Calculated properties

Task: estimate the DFT-r2SCAN result for Na3MnSe4 (sodium manganese selenide) [I-43m].
Answer: net moment 0.00 μB/atom

Q: What does DFT-r2SCAN give for Ba2CuO3 [Immm]?
A: The volume is 17.4 Å³/atom.

Q: What does DFT-r2SCAN give for CaZr2Se4 [P2/m]?
A: The width of the clear window above the lowest plasmon is 0.30 eV, the width of the hyperbolic range of photon energy is 0.87 eV, the chroma C* is 11, the lightness L* is 61, the redness a* is -11 and the yellowness b* is 1.

Task: estimate the Boltzmann equation in PET-MAD, on a structure that the potential relaxed and DFT didn't result for NaIO3 [Pnma] (temperature: 300).
Answer: share of the lattice thermal conductivity that is tunnelling between modes at 300 K by the Boltzmann equation in a learned potential 16 %, share of the heat-carrying phonons' scattering that is by four-phonon collisions at 300 K by the Boltzmann equation in a learned potential 10 % and free path beyond which half of the heat is carried at 300 K by the Boltzmann equation in a learned potential 7.2 nm

Task: estimate the DFT-PBEsol result for B2 AgSc [Pm-3m].
Answer: lattice constant a 3.383 Å, density 6.556 g/cm³ and mean distance to the nearest neighbour 2.930 Å
Experimentally, it has a = 3.412 Å (experimental lattice constant quoted from earlier work).

Q: What does DFT-PBEsol give for intermetallic Ru2CuNi [P3m1] (constrained to the Ru2IrNi lattice)?
A: The resistivity from phonons at 300 K (in the basal plane) is 16.98 μΩ cm, the resistivity from phonons at 300 K (along c) is 21.60 μΩ cm, the electron-phonon coupling constant λ is 0.403 and the electrons' mean free path at 300 K is 4.799 nm.

Q: What does GLLB-SC give for rock-salt CaO [Fm-3m]?
A: The hole mass (harmonic mean over directions) is 0.812 m_e.

Q: What does r2SCAN+rVV10 give for CsBiTe2 [P63/mmc]?
A: The shear modulus is 15.5 GPa and the Young's modulus is 39.3 GPa.